Zn3Al2S5Se [R3], +3% biaxial strain in the (0001) plane | HSE06 | onset of the high-absorption region (α ≥ 10/μm) 4.438 eV | reflectance (589 nm) 15.01 % | RI at 589 nm 2.265 | k (589 nm) 0.000 | RI at 193 nm 2.788 | k (193 nm) 1.534
Fe9Al [P4/nmm] | r²SCAN | average volume per atom 12 Å³/atom
Tl2LaMnBr8 [P-1] | r²SCAN+U+rVV10 | magnetic moment per atom 0.3 μ_B/atom
L12 HfPt₃ [Pm3̄m] | LDA | average volume per atom 16 Å³/atom [lab value: HfPt3 (P63/mmc): volume 15.83 Å³/atom (diffraction)]
Li₃BP₂O₈ [P1̄] | r²SCAN | Pugh's ductility index (B/G) 1.93 | longitudinal sound velocity vL 6.73 km/s | transverse sound velocity 3.72 km/s | mean acoustic wave velocity 4.15 km/s | θ_Debye 574 K | minimum lattice thermal conductivity 1.7 W/m-K
Pb₃P₂S₈(110) surface [P2₁3], outermost layer half a layer of Pb₂S₄, subsurface S, from the bulk band edges | r²SCAN+rVV10 | surface IP 6.1 eV
CaS(101̄8) surface [P6₃/mmc] | r²SCAN (remark: may be polar) | E_surf 1.0 J/m2
ordered Sn₀.₂Ge₀.₈Se₀.₆Te₀.₄ [I4mm] | LAK | theoretical min. direct gap 0.396 eV
La2PdPtSn4 [Pm] | r²SCAN | DOS at the Fermi level (SOC included) 0.39 per eV per atom
YZnAsO [P4/nmm] | evGW0@r²SCAN | theoretical bandgap energy 1.9 eV [lab value: band gap 1.9 eV (optical)]
CsCaHgCl₅ [C2/c] | r²SCAN+rVV10 | average volume per atom 32 Å³/atom
LaCu₂In₂ [I4/mmm] | r²SCAN | CIE L* 78 | a* (CIELAB colour) 0.00 | CIELAB b* (+ yellow, − blue) 8 | CIELAB chroma C* 8
amorphous Hf67Zr33 oxynitride with 14% N | r²SCAN+rVV10 (remark: a learned potential made the glass) | harmonic phonon specific heat at 100 K 0.125 J/g·K | harmonic phonon specific heat at 150 K 0.189 J/g·K | harmonic phonon specific heat at 200 K 0.239 J/g·K | harmonic phonon specific heat at 250 K 0.276 J/g·K | harmonic phonon specific heat at 300 K 0.303 J/g·K | harmonic phonon specific heat at 400 K 0.338 J/g·K
Y3ZnAl2 [P4/mmm] | r²SCAN | ε′(633 nm) 1.3 | imaginary part of the relative permittivity at 633 nm 29
non-crystalline O₀.₆₂₅Al₀.₂₅Hf₀.₁₂₅, N substituting for O (NO), arithmetic mean over sites | HSE06 (remark: this method missed its lab check; a learned potential made the glass; often inside a band) | ε_vert(0→+1) − E_VBM -0.14 eV | 0 → +1 charge transition level below the conduction band bottom, atoms fixed in the relaxed structure of charge state 0 5.86 eV
Ca₃MgMnO₆ [R3̄c] | r²SCAN+U | EFG tensor eigenvalue Vzz for Ca 1.59 ×10²¹ V/m² | η of the EFG at Ca 0.99 | unsigned quadrupole coupling constant (QCC) of Ca 1.57 MHz | frequency of the uppermost Ca NQR line 0.302 MHz | EFG tensor eigenvalue Vzz for Mg -1.58 ×10²¹ V/m² | η of the EFG at Mg 0.00